DFT results

Crystal; Space group; Theory; Cell volume per atom [Å³/atom]; observed
NdB4; P4/mbm, no. 127; PBE; 10.8; volume = 10.56 Å³/atom (diffraction)
Bi2Nb3Se6; P63/mcm; r²SCAN+rVV10; 25.3; -